Simulation summary

[DFT (r2SCAN)] AgInS4Zr (Imma), absolute temperature 300 K: κ_L = 1.3 W/m-K, lattice thermal conductivity κ_l in the absence of isotopic disorder = 1.3 W/m-K, lattice thermal conductivity including grain-boundary scattering (100 nm grains) = 1.0 W/m-K, lattice thermal diffusivity α_L = 0.77 mm²/s, isochoric heat capacity Cv = 1.69 MJ/(m³ K), heat-capacity-weighted mean anharmonic linewidth relative to frequency (%) = 6.2
[DFT (r2SCAN)] Ta–Zr–Si–O glass (19.5 at.% Ta, 8.1 at.% Zr, 2.4 at.% Si and 69.9 at.% O) (remark: a learned potential made the glass): static relative permittivity = 18.022
[r²SCAN with HSE06 band edges] Ba2Ge (Pnma), As-on-Ge substitution, growth conditions most conducive to defect formation (remark: further charges may be stable): ΔH_f (E_F = E_VBM + E_g/2) = -0.04 eV
[WC] AuCuO (P2_1/m) (remark: doubtful: it includes the strain energy of another functional's geometry): formation energy = -0.10 eV atom⁻¹
[r²SCAN+rVV10] LaAgSnSe3 (P21/m): modulus of rigidity = 21.9 GPa, modulus of elasticity = 55.8 GPa, transverse contraction ratio = 0.28, density = 6.23 g/cm^3, B = 35.9 GPa, universal anisotropy factor A_U = 2.2
[DFT-PBEsol] Ac2HfN2Te2 (I4/mmm): speed of sound (shear waves, polycrystal) = 2.386 km s⁻¹, θ_D^el = 276.4 K
[r²SCAN+rVV10 shifted to the HSE06 gap] AgGaGe2Se6 (Cc): n(0) = 2.61, high-frequency dielectric constant = 6.79, refractive index at a wavelength of 589 nm = 2.88, birefringence in the long-wavelength limit = 0.037, birefringence Δn at 589 nm = 0.078, direct optical absorption onset E_onset at 1 μm⁻¹ = 2.22 eV; vs experiment: AgGaGe2Se6 (Fdd2): size of the birefringence = 0.114 (at 1064.2 nm, difference of principal indices)
[DFT-PBEsol] Sb2S2Te, sheet: theoretical lowest direct band-gap energy E_dir = 1.198 eV
[PBEsol+DMFT] Co2Mn2Y (I4/mmm), (110) in-plane biaxial strain of -0.5%: maximum long-time d-shell magnetic moment in the paramagnetic phase = 3.225 Bohr magnetons, instantaneous d-shell moment (maximum over sites) = 3.463 Bohr magnetons
[PBEsol+DMFT] Ni4N (Pm-3m), +2.4% biaxial strain in the (001) plane, other dimensions held: maximum long-time d-shell magnetic moment in the paramagnetic phase = 0.823 Bohr magnetons, instantaneous d-shell moment (maximum over sites) = 1.078 Bohr magnetons
[DFT-PBEsol] HgZn3SeS3 (Pmm2): hole effective mass (harmonic mean over directions) = 0.247 m_e, Hill shear modulus = 27.42 GPa, E_VRH = 72.79 GPa, maximum zone-centre phonon frequency ω_max of the modelled cell = 321.4 1/cm, ν_H = 0.327, speed of sound (longitudinal, polycrystalline) = 4.385 km s⁻¹
[r²SCAN+rVV10] Pmmn RuB2(100) on C2/m CuNbO3(021): shortest interfacial contact distance = 1.43 Å, interfacial dipole = 0.09 eV
[r²SCAN shifted to the HSE06 gap] K2Ti(O2)F4·H2O (P2_1/c): n(0) = 1.55, high-frequency dielectric constant = 2.40, refractive index at a wavelength of 589 nm = 1.57, birefringence in the long-wavelength limit = 0.088, birefringence Δn at 589 nm = 0.102, Abbe number V_d = 41
[DFT (r2SCAN)] Sc3Rh2Ga4 (C2/m): reflectivity at 450 nm = 46 %, reflectivity at 550 nm = 50 %, reflectivity at 633 nm = 53 %, reflectivity at 650 nm = 53 %
[r²SCAN+rVV10] BaGa2Sr2Zn2 (R-3m): VLT (10 nm film) = 53 %, spectral extent of optical hyperbolicity = 0.00 eV, mean imaginary dielectric constant ε₂ due to interband transitions at wavelengths of 800 to 2500 nm = 30
[DFT (r2SCAN)] CaO6RuSrY (P2_1), temperature: 300: four-phonon (4ph) share of scattering among the phonons responsible for heat transport at 300 K from the Peierls–Boltzmann equation in r2SCAN = 10.0 %, Λ at κ_cum/κ_L = 0.5 (r2SCAN phonon BTE, 300 K) = 35.3 nm
[r²SCAN+rVV10] Ba3S6ScU (R-3c): d_NN(Sc–S) = 2.60 Å, d_NN(U–S) = 2.80 Å, d_NN(Ba–S) = 3.15 Å
[r²SCAN+rVV10] ThOS(001) covered by Cr2AlC(0001): shortest interfacial contact distance = 2.23 Å, interfacial dipole = -0.00409 eV
[MGGAC] Br4Cl2IrK2 (C2/m), (001) facet, d_slab = 11.7 Å: magnetic moment = 0.11 μB per atom
[r²SCAN with HSE06 band edges] LaTmO3 (Pnma), O vacancy, site 4c at 0.45 0.25 0.62 (remark: further charges may be stable): emission linewidth at 300 K for hole capture by the +1 charge state = 0.57 eV
[r²SCAN+rVV10] Br2ClPa (Imm2): formation energy = -1.77 eV atom⁻¹
[DFT (r2SCAN)] Cr2InS4 (Fd-3m): asymmetry parameter of the electric field gradient at S = 0.00, size of the S NMR quadrupolar coupling C_Q = 11.4 MHz, highest zero-field quadrupole resonance frequency of the S nuclei = 5.72 MHz
[DFT (r2SCAN)] RhIrAsO6 (P-31c): local magnetic moment on Rh = 0.08 Bohr magnetons, local magnetic moment on Ir = 0.34 Bohr magnetons, local magnetic moment on O = 0.06 Bohr magnetons
[hybrid DFT (HSE06)] MnCr2TaO8 (Cmmm): theoretical bandgap energy = 1.02 eV